We ran r²SCAN on Zr$_{4}$C$_{2}$SbTe [P$\bar{6}$m2] and found that its Zr 4d orbital occupancy per atom is 3.0, its C 2p orbital occupancy per atom is 3.3, its band center ε_2p − E$_{F}$ of occupied C states is -3.25 eV, its Sb 5s orbital occupancy per atom is 1.6, its band center ε_5s − E$_{F}$ of occupied Sb states is -9.74 eV and its Sb 5p orbital occupancy per atom is 3.6.

When WC-type MoP(0001) on cubic ZnSe(110) is calculated with r²SCAN+rVV10 (remark: this method failed a lab check: work of separation), the interface separation energy is 2.58 J/m^2.

We ran r²SCAN on AgSnSe2 [R-3m] and found that its calculated E$_{gap}$ with SO coupling is 0.00 eV.

We ran HSE06 on Tl2SrCrCl6 [P-1] and found that its calculated band gap E$_{g}$ is 3.15 eV.

We ran HSE06 on V$_{4}$OF$_{11}$ [P1] and found that its calculated band gap E$_{g}$ is 2.92 eV.

We ran HISS on the (1 0 0) surface plane of Li$_{2}$ZnSiS$_{4}$ [I$\bar{4}$] (8.3 Å thick layer) (remark: doubtful: it includes the strain energy of another functional's geometry) and found that its surface energy γ is 0.62 J/m^2.

When the Vac(Cl) defect in B1 Cl2 K1 O3 Zn2 [R32, #155] is calculated with r²SCAN with HSE06 band edges, the transition level ε(+/0) measured from the VBM is 3.96 eV, the transition level ε(+/0) measured down from the CBM is 1.63 eV, the transition level ε(0/−) measured from the VBM is 4.60 eV and the transition level ε(0/−) measured down from the CBM is 0.99 eV.

When TbTiGe [P4/nmm] is calculated with r²SCAN, the small-sphere absorption in water over the 400–700 nm range is 14 μm²/μm³ and the small-sphere absorption in water over the 700–1350 nm range is 5.3 μm²/μm³.

When Sc$_{2}$SiS [I4$_{1}$/amd] (temperature: 300, grain: 20, mass of: Si, mass: 128.0) is calculated with Boltzmann equation in r²SCAN+rVV10, with Si's mass set to 128 (remark: without scattering by electrons; metallic, and in good metals electrons carry most of the heat; the lattice part leaves out scattering by electrons, so may be too high), the Tr(κ$_{ph}$)/3 at T = 300 K from the phonon Boltzmann equation at the r2SCAN level, with one atomic species assigned a different mass is 21.08 W/mK, the largest eigenvalue of κ$_{lat}$ (r2SCAN, phonon BTE, T = 300 K, one element's mass altered) is 25.63 W/mK, the smallest principal component of the lattice thermal conductivity tensor at 300 K from the Boltzmann transport equation with r²SCAN and a modified mass for one element is 11.97 W/mK, the ratio of maximum to minimum directional lattice thermal conductivity at 300 K from the Boltzmann transport equation with r2SCAN and an altered atomic mass for one element is 2.14, the orientationally averaged lattice thermal conductivity κ$_{l}$ at 300 K with monoisotopic elements and mass substitution on one species (Peierls–Boltzmann equation, r2SCAN) is 22.05 W/mK and the κ$_{L}$ along a at 300 K (BTE, r2SCAN, one element's mass modified) is 25.63 W/mK.

We ran r²SCAN+D3(BJ) on Zn$_{3}$SiS$_{2}$F$_{6}$ [P$\bar{3}$m1] and found that its E$_{form}$ is -2.15 eV atom⁻¹.

We ran r²SCAN+SOC on holes in Y2ZnSe4 [Fd-3m] (remark: The undoped crystal's own electrons and holes change the coefficient by 10 μV/K or more up to 10¹⁸ per cm³ at 600 K and up to 10¹⁹ at 900 K, and the second set's often at heavier doping and lower temperature too. Those values, of which some even have their sign reversed, hang on the gap, and on giving electrons and holes the same relaxation time. r2SCAN usually makes a gap too narrow. HSE06 gives these bands a gap of 0.91 eV) and found that its thermopower S with 1e+18 carriers/cm³ at 300 K is 500 μV K⁻¹, its thermopower S with 1e+19 carriers/cm³ at 300 K is 304 μV K⁻¹, its thermopower S with 1e+20 carriers/cm³ at 300 K is 129 μV K⁻¹ and its thermopower S with 1e+21 carriers/cm³ at 300 K is 37 μV K⁻¹.

When Ru$_\text{In}$ in φ-AgIn$_{2}$ [I4/mcm] (1 in every 16 substituted) is calculated with r²SCAN, the electronic density of states near the Fermi level (within about 0.4 eV) is 0.410 states/eV per atom.

When orthorhombic DyAlO$_{3}$ is calculated with r²SCAN, the frequency of the strongest Raman-active phonon is 348 cm⁻¹ and the average electronic permittivity ε$_{el}$ is 3.86.

We ran r²SCAN+U on In3NpCl7 [Cm] and found that its VBM offset between the two spin channels is 0.16 eV and its absolute difference between majority- and minority-spin CBM energies is 0.90 eV.

When neutral Ni$_\text{i}$ in WCo$_{4}$NiSi$_{9}$ [R3m] (periodic cell with 45 atoms) is calculated with AM05, the electronic density of states near the Fermi level (within about 0.4 eV) is 0.330 states/eV per atom.

We ran HSE06+SOC on electrons in Na3AgO2 [Ibam] and found that its thermopower S with 1e+18 carriers/cm³ at 300 K is -441 μV K⁻¹, its thermopower S with 1e+19 carriers/cm³ at 300 K is -247 μV K⁻¹ and its thermopower S with 1e+20 carriers/cm³ at 300 K is -88 μV K⁻¹.

When AlPS$_{2}$Se$_{2}$ [C2] is calculated with LDA, the lowest zone-center optical phonon frequency (negative if imaginary) is 60.99 cm⁻¹.

When GeSi5N8 [F-43m] (+0.8% uniaxial strain along [111]) is calculated with r²SCAN, the unit cell dimension a is 7.824 angstrom, the density is 4.509 g cm⁻³, the mean nearest-neighbour distance is 1.835 angstrom, the shortest center-to-vertex distance in the Ge coordination polyhedron is 1.847 angstrom, the maximum first-shell Ge–neighbour separation r$_{max}$ is 1.857 angstrom and the average lateral strain is -0.075 %.

We ran r²SCAN on Mg$_{6}$AuSn [P4/mmm] (remark: metallic, and in good metals electrons carry most of the heat) and found that its bulk/shear modulus ratio is 2.04, its longitudinal wave velocity is 4.40 km/s, its transverse sound velocity is 2.40 km/s, its Debye velocity is 2.67 km/s, its Debye temp. is 291 K and its minimum lattice thermal conductivity is 0.68 W/mK.

We ran rev-vdW-DF2 on ordered Ca$_{5}$Mg$_{0.5}$Cd$_{0.5}$ [I4/mmm] and found that its electronic density of states near the Fermi level (within about 0.4 eV) is 1.089 states/eV per atom.

When V$_\text{P}$ in BeCdGe$_{2}$P$_{4}$ [I$\bar{4}$] is calculated with DD-RSH-CAM, the transition level ε(+/0) measured from the VBM is 0.33 eV, the transition level ε(+/0) measured down from the CBM is 1.42 eV, the transition level ε(0/−) measured from the VBM is 0.74 eV and the transition level ε(0/−) measured down from the CBM is 1.00 eV.

When CdZn$_{2}$WAs$_{4}$ [I$\bar{4}$2m] is calculated with MACE-MPA-0 (machine-learned potential), the lowest zone-center optical phonon frequency (negative if imaginary) is 37.48 cm⁻¹.

We ran r²SCAN+SOC on holes in C$_{16}$H$_{14}$K$_{2}$N$_{6}$O$_{5}$ [C2] (remark: The holes are so heavy that they may hop rather than move in bands, which the calculation assumes) and found that its thermopower S with 1e+18 carriers/cm³ at 600 K is 771 μV K⁻¹, its thermopower S with 1e+19 carriers/cm³ at 600 K is 573 μV K⁻¹, its thermopower S with 1e+20 carriers/cm³ at 600 K is 374 μV K⁻¹ and its thermopower S with 1e+21 carriers/cm³ at 600 K is 171 μV K⁻¹.

When langasite-type Ca$_{3}$Ga$_{3}$TaSi$_{2}$O$_{14}$ is calculated with a hybrid's calculation of manganese's light (HSE06 ΔSCF on r²SCAN+U's structure, scaled to measurement), the Mn²⁺ emission energy is 2.098 eV.

We ran r²SCAN on orthorhombic La$_{2}$Ti$_{2}$O$_{7}$ [Cmc2$_{1}$] and found that its density is 5.78 g cm⁻³, its E$_{compound}$ − E$_{competing}$ phases is 7 meV per atom and its cohesive energy of the solid is 7.01 eV atom⁻¹. As measured, La2Ti2O7 (monoclinic layered perovskite, P21) has a density of 5.78 g/cm³ (theoretical density from unit cell).

When cubic CoSi$_{2}$(111) on rhombohedral ZnTiO$_{3}$(0001) is calculated with r²SCAN+rVV10 (remark: this method failed a lab check: work of separation), the interface separation energy is 1.16 J/m^2.

We ran r²SCAN on Mg$_{2}$Rh$_{5}$Si$_{2}$Sb [P4/mbm] and found that its shortest Rh–Si bond length is 2.36 angstrom, its shortest Mg–Si bond length is 2.71 angstrom and its shortest Rh–Sb bond length is 2.72 angstrom.

We ran r²SCAN on CsPaAs$_{2}$ [P6$_{3}$/mmc] and found that its density is 6.39 g cm⁻³, its E$_{compound}$ − E$_{competing}$ phases is -87 meV per atom and its cohesive energy of the solid is 4.21 eV atom⁻¹.

When Co$_{4}$PdCu [P$\bar{6}$] is calculated with LDA, the electronic density of states near the Fermi level (within about 0.2 eV) is 0.960 states/eV per atom, the spin polarisation in the vicinity of the Fermi level is -70.26 % and the maximum local spin moment is 1.685 μB.

We ran r²SCAN+rVV10 on Y4SiSbTe2 [P2/m, no. 10] and found that its unscreened free-electron (Drude) plasma energy is 3.45 eV, its unscreened plasma energy (minimum over polarisation directions) is 3.29 eV, its lowest volume plasmon energy E$_{p}$ is 0.93 eV, its spectral width of the transmission window above the plasmon is 0.18 eV, its solar energy absorption of an opaque layer is 62 % and its T$_{vis}$ of a 10 nm film is 40 %.

When Si2Se [Cmcm] is calculated with HSE06 with spin-orbit coupling, the E$_{g}$,dir − E$_{g}$ (HSE06+SOC) is 0.00 eV and the E$_{g}$(HSE06) − E$_{g}$(HSE06+SOC) is 0.01 eV.

We ran r²SCAN+SOC on AgBiS$_{2}$ [R$\bar{3}$m] and found that its r²SCAN energy gap with spin-orbit interaction is 0.37 eV. When AgBiS2 (phase not stated) is measured, the band gap is 0.9 eV (reflectivity).